spinel zinc gallate / DD-r2SCANH with spin-orbit coupling / calculated band gap Eg 5.62 eV
TiTaGe2 (titanium tantalum germanide) [Pmmm] / r2SCAN meta-GGA / calculated band gap Eg 0.00 eV
MgZnSe2 [R-3m] / HSE06@PBE / calculated band gap Eg 1.15 eV
boron nitride [F-43m], biaxial ε∥ = +2%, (110) plane / DFT (PBEsol) / calculated band gap Eg 4.08 eV; vs experiment: unstrained BN (cubic, F-43m): band gap = 6.0 eV
RbGeCl3 [R3m] / r2SCAN+rVV10 / calculated band gap Eg 1.62 eV; vs experiment: RbGeCl3 (P21/m): optical gap = 3.9 eV (powder, UV-visible absorption edge)
vanadium [Im-3m], under uniaxial strain of +1.5% in the [001] direction / DFT (PBE) / calculated band gap Eg 0.00 eV; vs experiment: unstrained V (Im-3m): band gap = 0 eV (a metal, no gap)
La2AgSBr5 [Pm] / DD-r2SCANH with spin-orbit coupling / calculated band gap Eg 4.48 eV
K4PbO4 [P-421c] / HSE06 hybrid DFT / calculated band gap Eg 3.18 eV
ZrV2O6I2 [P-3m1] / HSE06 hybrid DFT / calculated band gap Eg 2.82 eV
rutile SnO2 [P42/mnm] / HSE06@PBE / calculated band gap Eg 2.70 eV; vs experiment: band gap = 3.8 eV (rutile, powder, UV-vis-NIR diffuse reflectance)
MgGeN2 [R-3m], +3% biaxial strain in the (0001) plane, other dimensions held / HSE06@PBE / calculated band gap Eg 3.12 eV; vs experiment: MgGeN2 (Pna21): band gap = 4.28 eV (film, optical transmittance)
bismuth tellurochloride [P6_3mc] / r2SCAN+rVV10 / calculated band gap Eg 1.51 eV; vs experiment: band gap = 0.77 eV (an absorption edge that doping may raise slightly, at 5 K, by infrared transmission, on thin flakes)
LaLuSc2O6 [Pmc21] / HSE06 hybrid DFT / calculated band gap Eg 6.12 eV
LiSr2Cu3Se4 (lithium strontium copper selenide) [Pmn2_1] / r2SCAN+rVV10 / calculated band gap Eg 1.35 eV
BaLa2Se4 (barium lanthanum selenide) [I-42d] / HSE06 hybrid DFT / calculated band gap Eg 2.58 eV
RbO3Br [R3m], +1% (0001) biaxial strain, out-of-plane dimension fixed / HSE06@PBE / calculated band gap Eg 5.33 eV
Ba2SnTiO6 (barium tin titanium oxide) [Fm-3m] / HSE03 / calculated band gap Eg 4.22 eV
LiScS2 (lithium scandium sulfide) [R-3m] / GW (G0W0@r2SCAN) / calculated band gap Eg 3.12 eV
In2TiCl6 [Fm-3m] / HSE06 with spin-orbit coupling / calculated band gap Eg 2.23 eV
MoSi2-type OsAl2, biaxial ε∥ = -0.5%, (110) plane / HSE06@PBE / calculated band gap Eg 0.93 eV
ScBe4B (scandium beryllium boride) [P6/mmm] / r2SCAN meta-GGA / calculated band gap Eg 0.00 eV
elpasolite Cs2NaLaF6 [Fm-3m] / DD-r2SCANH with spin-orbit coupling / calculated band gap Eg 11.87 eV
Ni3SnBiS2 (nickel tin bismuth sulfide) [R-3m] / r2SCAN meta-GGA / calculated band gap Eg 0.00 eV
6R-lead iodide / revPBE+D3(BJ) / calculated band gap Eg 2.27 eV; vs experiment: PbI2 (2H, P-3m1): band gap = 2.55 eV (series limit of Wannier exciton lines, optical absorption)